DFT results

[DFT (r2SCAN)] BaCu10P4 (space group C2/m): DOS at the Fermi level = 0.23 per eV per atom
[r²SCAN+rVV10] Ibam SiS2(010) on P212121 GeF2(100): work of separation W_sep = 0.120 J m-2, shortest distance across the interface = 3.41 angstrom, interface dipole Δ = 0.0433 eV
[r²SCAN+rVV10 with HSE06 band edges] Pa-3 PtAs2(100) on Fd-3m Si(100): valence band offset ΔE_v (positive if lower in Si) = -0.215 eV
[DFT (r2SCAN)] BeHg3Te4 (space group Amm2, #38), I-on-Te substitution (next to 1 Be and 3 Hg), substituted fraction x = 1/16: a-axis length = 4.461 angstrom, unit-cell edge length b = 9.096 angstrom, cell parameter along the c axis = 12.86 angstrom, average of the 4 shortest interatomic distances from the doping site = 3.158 angstrom, volume change per atom = 2.025 %
[DFT (r2SCAN)] NpSn3 (space group P4/mmm, #123): volume per atom = 26 Å³ per atom; vs experimental value: NpSn3 (Pm-3m): volume = 24.77 Å³/atom (diffraction)
[DFT (r2SCAN)] Ca2RhIrGe2 (space group Ibam, #72): occupation n_4p per Ge atom = 3.3, centroid of the occupied Ge 4p PDOS (E_F = 0) = -3.41 eV
[DFT (LDA)] Zr2Fe2GeSb (space group I-42d, #122), magnetic moments reversed on every other (001) plane (remark: doubtful: it includes the strain energy of another functional's geometry): total energy with respect to the ferromagnetically initialised solution = 43.84 meV per Fe atom
[r²SCAN + SOC] Y2MgCo9 (space group R3m, #160): MAE/V = 3.11 MJ/m³, magnetocrystalline anisotropy energy = 0.37 meV per magnetic atom, μ₀H_K = 8.4 T, magnetic hardness parameter = 2.12, theoretical maximum energy product = 173 kJ/m³, spin magnetization μ₀M = 0.93 T
[r²SCAN+U+rVV10] K3CrBr6 (space group P2_1/c, #14): effective density of states in the valence band at room temperature = 1.2e+21 per cm³, VB1–VB2 splitting in the spin channel of the VBM = 0.00 eV, energy offset to the valence-band maximum of the other spin channel = 0.00 eV
[DFT (r2SCAN)] CaLaPd (space group P2_1/c, #14): plasma frequency ω_p = 2.44 eV, v_F,rms = 2.91 ×10⁵ m/s, product of electrical resistivity ρ and carrier mean free path λ = 25.3 ×10⁻¹⁶ Ω m², ħω_p,min = 2.25 eV, max. plasma freq. = 2.56 eV, resistivity–mean free path product along the best axis = 23.5 ×10⁻¹⁶ Ω m²
[DFT (r2SCAN)] MgHgS2 (space group Cm, #8): a-axis length = 7.130 angstrom, unit-cell edge length b = 3.799 angstrom, cell parameter along the c axis = 7.159 angstrom, volumetric mass density = 5.410 g cm⁻³, mean nearest-neighbour distance = 2.414 angstrom, angle between the a and c axes of the conventional cell = 113.8 °
[DFT (r2SCAN)] MgAuO2 (space group Cmmm, #65), T = 300 K: frequency at which the normalised accumulated lattice thermal conductivity for 100 nm crystallites reaches 50% = 104 cm⁻¹, frequency at which the normalised accumulated lattice thermal conductivity for 100 nm crystallites reaches 90% = 281 cm⁻¹
[r²SCAN with HSE06 band edges] t-ZrO2, missing O atom (remark: further charges may be stable): PL band width W(300 K) for hole capture by the 0 state = 0.61 eV
[DFT (r2SCAN)] Fe2PtCu (space group P4/mmm, #123): imaginary dielectric function ε_2 (interband only) at 0.5 eV = 35, imaginary dielectric function ε_2 (interband only) at 0.75 eV = 35, imaginary dielectric function ε_2 (interband only) at 1 eV = 53, imaginary dielectric function ε_2 (interband only) at 1.25 eV = 40, imaginary dielectric function ε_2 (interband only) at 1.5 eV = 29, imaginary dielectric function ε_2 (interband only) at 2 eV = 22
[r²SCAN+rVV10] Sn2MgO2Cl2 (space group C2/m): lowest ω_opt(Γ) (< 0 if imaginary) = 86.10 cm⁻¹
[r²SCAN+D3(BJ)-ATM] LaPd2Ga (space group P6_3/mmc, #194): formation energy = -0.9 eV/atom